Measured properties

- Gd3Cu4Sn4 (Immm, roughly, the higher of two antiferromagnetic transitions, by magnetic susceptibility and Mössbauer spectroscopy, on a polycrystal): Néel temperature (measured) 13 K
- Sr2Cu(ClO)2 (I4/mmm, by neutron scattering): Néel temperature (measured) 256 K
- CeNiC2 (Amm2, roughly, of the Ce moments, by muon spin relaxation, on a powder, for Ce): Néel temperature (measured) 20 K
- Cs2ReCl6 (Fm-3m, give or take 0.6, from the magnetic susceptibility, on a polycrystal): Néel temperature (measured) 9.4 K
- Co3TeO6 (C2/c, by neutron diffraction, on a single crystal): Néel temperature (measured) 26 K